GaAlN2 [P4/mmm], -2.4% biaxial strain in the (001) plane by PBEsol+D3 → computed smallest direct gap 2.530 eV
aluminium antimonide, -3% biaxial strain in the (110) plane by PBEsol → computed smallest direct gap 1.446 eV [experiment: unstrained AlSb (F-43m): smallest direct gap = 2.3 eV]
InPO3 [R32] by HSEsol → computed smallest direct gap 1.883 eV
cubic boron monoarsenide, -1.5% biaxial strain in the (001) plane by GW (G₀W₀@PBE) → computed smallest direct gap 4.021 eV [experiment: unstrained BAs (F-43m): smallest direct gap = 4.12 eV (298 K, ellipsometry)]
CuCl [F-43m], on the lattice of CuBr by GW (G₀W₀@PBE) → computed smallest direct gap 1.328 eV [experiment: unstrained CuCl (F-43m): band gap = 3.4 eV]
anatase-type tin(IV) oxide by GW (G₀W₀@PBE) → computed smallest direct gap 3.571 eV [experiment: SnO2 (rutile, P42/mnm): band gap = 3.54 eV (298 K, direct)]
O3-NaScO2, at 2 GPa by GW (G₀W₀@PBEsol) → computed smallest direct gap 7.200 eV
B4PAsSb2 [I-42m] by HSE06@PBE → computed smallest direct gap 1.335 eV
InAlP2 [P3m1] by PBE0@PBE → computed smallest direct gap 3.060 eV [experiment: Al0.5In0.5P (alloy, F-43m): smallest direct gap = 2.61 eV (film, 6e+17 carriers per cm³, p-type cladding layer in laser structure, photoreflectance)]
CsRbAu2Se2, (010)-cut slab, about 11 Å thick (on the ordered crystal's own axes), with K for the outermost Rb by HSE06@PBE → computed smallest direct gap 2.392 eV
α-germanium(II) telluride [R3m], at 4.5 GPa by B3LYP (remark: doubtful: the step to a band edge, which was taken from another method's bands, may not hold here) → computed smallest direct gap 0.771 eV
YGaN2 [I-42d] by vdW-DF-C09 → computed smallest direct gap 2.554 eV
hexagonal diamond elemental silicon by HSE06@PBE → computed smallest direct gap 1.693 eV [experiment: Si (diamond, Fd-3m): smallest direct gap = 3.4 eV (approximate)]
tetragonal silicon(IV) sulfide [I-42d], -3% biaxial strain in the (001) plane by GW (G₀W₀@PBE) → computed smallest direct gap 4.155 eV
half-Heusler yttrium platinum antimonide, at 2 GPa by LDA → computed smallest direct gap 0.565 eV [experiment: YPtSb (F-43m) at ambient pressure: band gap = 0.16 eV (high-temperature resistivity)]
zinc-blende AlP [F-43m], +3.6% shear strain between [110] and [001] by HSE06 → computed smallest direct gap 3.961 eV [experiment: unstrained AlP (F-43m): smallest direct gap = 3.62 eV]
MoPBr [P6_3mc], isolated sheet, 1 layer by PBE+D3(BJ) → computed smallest direct gap 0.301 eV
WSeTe [Pnma] by HSE06@PBE → computed smallest direct gap 1.279 eV
half-Heusler lithium zinc phosphide by GW (G₀W₀@PBEsol) → computed smallest direct gap 2.375 eV
α-aluminum(III) oxide [R-3c] by GW (G₀W₀@PBE) → computed smallest direct gap 8.836 eV [experiment: band gap = 8.8 eV (α (sapphire))]
Al4P2AsSb [Pmm2], +2% uniaxial strain along [010], other dimensions held by PBEsol → computed smallest direct gap 0.516 eV
TlYSe2 [I4/mcm] by HSE06@PBE → computed smallest direct gap 1.891 eV
Ruddlesden-Popper Ba2SnO4 [I4/mmm], +1.6% uniaxial strain along [001], other dimensions held by HSE06@PBE → computed smallest direct gap 4.586 eV
rock-salt calcium monotelluride, +2% biaxial strain in the (001) plane by GW (G₀W₀@PBE) → computed smallest direct gap 3.981 eV